Cd2SiGeN4 [I-4] / r²SCAN / computed bandgap 1.70 eV
Zn₃GaAlSe₆ [No. 146] / r²SCAN / refractive index n_⊥ for polarisation normal to c 2.463 / refractive index n_c (E ∥ c) 2.497
BiMn₂InO₆ [No. 146] / r²SCAN+U / formation enthalpy -1.78 eV atom⁻¹
YPdSn2 [P4/nmm] / r²SCAN / ε_1 at 633 nm -15 / imaginary relative permittivity (2nk) at 633 nm 12
WNb [No. 146] / r²SCAN / resistivity ρ at 300 K 73.2 uOhm cm
CaGeSe₂ [No. 6], p-type carriers / HSE06 + spin-orbit coupling / max. power factor/τ (T = 300 K) 7.8 ×10¹⁰ W/(m K² s) / max. power factor/τ (T = 600 K) 26 ×10¹⁰ W/(m K² s) / max. power factor/τ (T = 900 K) 53 ×10¹⁰ W/(m K² s)
La₄NiZn [No. 216] / r²SCAN / average QTAIM atomic volume of La 29.2 Å3 / average QTAIM atomic volume of Ni 24.5 Å3 / average QTAIM atomic volume of Zn 27.5 Å3
NiPtAl12 [P-1] / N12-SX / density of electronic states g(E) within roughly 0.4 eV on either side of the Fermi level 0.270 states/eV per atom
W₂O₂(PO₄)(P₂O₇) [No. 2], (0 0 1) surface, terminated by O over O and WO₂, from the bulk band edges / r²SCAN+U / E_vac − E_CBM 6.67 eV
Ti₄Co₇Sn₆ [No. 166] / r²SCAN / g(E_F) 0.44 per eV per atom
Zr6NiBi2 [P-62m] / r²SCAN / interband ε_2 at 3 eV 14 / interband ε_2 at 5 eV 10
Mn2WAl [Fm-3m] / r²SCAN / shear modulus 80 GPa / elastic modulus 204 GPa
Ba₂ScTaS₆ [No. 14], p-type carriers / HSE06 + spin-orbit coupling / thermoelectric power at 600 K and a carrier density of 1e+18 cm⁻³ 741 uV/K / thermoelectric power at 600 K and a carrier density of 1e+19 cm⁻³ 543 uV/K / thermoelectric power at 600 K and a carrier density of 1e+20 cm⁻³ 349 uV/K / thermoelectric power at 600 K and a carrier density of 1e+21 cm⁻³ 171 uV/K
RaHfO₃ [No. 221] / OFR2 (remark: doubtful) / hole effective mass m_h* harmonically averaged over directions 1.321 m_0
Zn0.5Mg0.5GeAs2 [I-42d], random alloy / r²SCAN / formation enthalpy -0.29 eV atom⁻¹
Li2NiO2 [P-3m1] / r²SCAN+U / electron effective mass m* 8.50 m_0
K2NaAlP2 [Ibam] / r²SCAN+rVV10 / volume 24.8 Å³/atom
ZnGa2O2 [P21/c] / r²SCAN / formation enthalpy -1.36 eV atom⁻¹
LiTe₃ [No. 229], (2 1 1) surface / r²SCAN+rVV10 / surface formation energy 0.39 J/m^2
C₃₈H₃₂As₂ [No. 5] / r²SCAN+rVV10 shifted to the HSE06 gap / E_onset (direct absorption, α = 1/μm) 4.45 eV / computed energy difference ΔE (absorption onset minus band gap) 0.03 eV / E_onset (direct absorption, α = 10/μm) 4.64 eV / direct optical absorption coefficient α at λ = 589 nm 0.00 per μm / photovoltaic efficiency limit of a 0.5 μm film from direct optical transitions 0.0 %
WSTe/HfSe₂ heterobilayer / r²SCAN+rVV10 (remark: unreliable, as it has next to no gap) / adhesion energy 16.4 meV/Å² / interface spacing 3.68 Å
V3Pt on O-terminated diamond(110) / r²SCAN with HSE06 band edges (remark: this method failed its lab check) / n-type SBH 3.06 eV / p-type SBH 2.23 eV
Ca₂Pt₄Al₃Si [No. 115] / r²SCAN / minimum Pt–Al interatomic distance 2.48 Å / minimum Pt–Si interatomic distance 2.48 Å / minimum Ca–Pt interatomic distance 3.19 Å
Sr2MgNiSn6 [P-3m1] / r²SCAN / average QTAIM atomic volume of Sr 21.0 Å3 / average QTAIM atomic volume of Mg 7.5 Å3 / average QTAIM atomic volume of Ni 15.4 Å3 / average QTAIM atomic volume of Sn 33.9 Å3
AgPdCrO₄ [No. 74] / r²SCAN+U / formation enthalpy -1.16 eV atom⁻¹
fluorite ThO₂ / r²SCAN / modulus of elasticity in shear (isotropic) 93.9 GPa / E_iso 244 GPa / Poisson coefficient ν in the isotropic approximation 0.297 / c11 372 GPa / c12 114 GPa / c13 114 GPa [experiment: shear modulus 94.2 GPa (thorianite, fluorite type), Young's modulus 240 GPa (typical, dense ceramic), Poisson's ratio 0.28 (303 K, density 9700 kg/m3), C11 367 GPa (cubic, single crystal, 298 K), C12 106 GPa (fluorite, single crystal, 300 K, ultrasonic pulse-echo)]
ZrSiS [No. 129], p-type carriers / r²SCAN + spin-orbit coupling (remark: The undoped crystal's own electrons and holes change the coefficient by 10 μV/K or more up to 10²⁰ per cm³ at 300 K, up to 10²¹ at 600 K and up to 10²¹ at 900 K, and the second set's often at heavier doping and lower temperature too. Those values hang on the overlap, and on giving electrons and holes the same relaxation time. r2SCAN can close a real gap) / thermoelectric power at 600 K and a carrier density of 1e+20 cm⁻³ 24 uV/K
amorphous Ta2O5, interstitial N, mean over sites, Fermi level at the valence band's top, against N2 molecules / HSE (remark: this method failed its lab check; a learned potential made the glass) / formation energy of the defect with charge +1 1.03 eV / formation energy of the defect with charge 0 3.50 eV / formation energy of the defect with charge -1 6.59 eV / formation energy of the defect with charge -2 9.94 eV / formation energy of the defect with charge -3 12.37 eV
Ti₅Pt₄Ga [No. 123] / r²SCAN / C11 362 GPa / C12 60.9 GPa / C13 128 GPa / C33 301 GPa / C44 112 GPa / C66 51.2 GPa
Fe₃Ni₄Rh [No. 51] / r²SCAN / average QTAIM atomic volume of Fe 10.6 Å3 / average QTAIM atomic volume of Ni 11.4 Å3 / average QTAIM atomic volume of Rh 14.9 Å3
amorphous Fe₆₆W₁₅B₁₀C₉ / r²SCAN (remark: a learned potential made the glass; this method failed its lab check) / κ_L(300 K) 0.63 W m-1 K-1
NbTaSnSe6 [P3m1] / r²SCAN+rVV10 / formation enthalpy -0.73 eV atom⁻¹